Calculated properties

Crystal & Space group & System & Functional & Remark & Result & experimental value \\
\hline
Ge2Ni3Si3Ti4 & No. 5 & - & GGA-PBEsol & - & density of states within about 0.4 eV of the Fermi level 0.776 states/eV per atom & - \\
AlB2 & P6/mmm & - & LDA & - & density of states within about 0.4 eV of the Fermi level 0.121 states/eV per atom & - \\
sodium iron arsenide & No. 129 & Hf-on-Na substitution (HfNa), 1 in 8 & GGA-PBE & - & density of states within about 0.4 eV of the Fermi level 0.675 states/eV per atom; net spin moment of the cell 0.000 μB; largest spin moment on one atom 1.918 μB & - \\
Al3Mg5 & No. 38 & - & GGA-PBEsol & - & density of states within about 0.4 eV of the Fermi level 0.419 states/eV per atom; highest zone-centre vibration of the computed cell 297.9 cm⁻¹ & - \\
SnReSe4 & P-3m1 & - & PBE+D3(BJ) & - & density of states within about 0.4 eV of the Fermi level 0.500 states/eV per atom & - \\
thorium & No. 225 & - & r²SCAN & - & density of states within about 0.4 eV of the Fermi level 1.204 states/eV per atom & - \\
Li5CdAg6Sn4 & Fmm2 & -3% uniaxial strain along [001], other dimensions held & GGA-PBE & - & density of states within about 0.4 eV of the Fermi level 0.268 states/eV per atom; energy relative to the unstrained cell 5.018 meV/atom; uniaxial stress, positive in tension -2.784 GPa & - \\
Re2S3Se & No. 6 & P-on-Se substitution (PSe), 1 in 4 & PBE+D3(BJ) & - & density of states within about 0.4 eV of the Fermi level 0.301 states/eV per atom & - \\
HfO8TiV2 & No. 21 & - & GGA-PBE & - & density of states within about 0.4 eV of the Fermi level 0.420 states/eV per atom; spin polarisation near the Fermi level 94.44 %; largest spin moment on one atom 0.962 μB & - \\
ZnTiCSe & Pmm2 & - & GGA-PBE & - & density of states within about 0.4 eV of the Fermi level 0.179 states/eV per atom & - \\
Pb3ScSe4 & No. 221 & - & GGA-PBE & doubtful & density of states within about 0.4 eV of the Fermi level 0.544 states/eV per atom & - \\
CaCd & R-3m & - & GGA-PBEsol & - & density of states within about 0.4 eV of the Fermi level 0.658 states/eV per atom; highest zone-centre vibration of the computed cell 171.3 cm⁻¹ & - \\
ZnTe & P63/mmc & - & GGA-PBEsol & - & density of states within about 0.4 eV of the Fermi level 0.319 states/eV per atom; shear modulus (Hill average) 12.56 GPa; Young's modulus (Hill average) 35.36 GPa; highest zone-centre vibration of the computed cell 147.0 cm⁻¹; energy relative to the wurtzite structure 253.0 meV/atom; Poisson's ratio (Hill average) 0.408 & ZnTe (F-43m): shear modulus 23.4 GPa, Young's modulus 61.1 GPa, Poisson's ratio 0.31 \\
CGeSi2 & No. 160 & neutral C antisite on the Ge site (CGe), 28-atom cell & GGA-PBE & - & density of states within about 0.4 eV of the Fermi level 0.202 states/eV per atom & - \\
C4Nb3Zr & No. 221 & - & GGA-PBEsol & doubtful & density of states within about 0.4 eV of the Fermi level 0.340 states/eV per atom; energy of mixing from ZrC and NbC in the Fm-3m structure 16.39 meV/atom & - \\
N6TaW5 & No. 156 & - & r²SCAN & - & density of states within about 0.4 eV of the Fermi level 0.653 states/eV per atom & - \\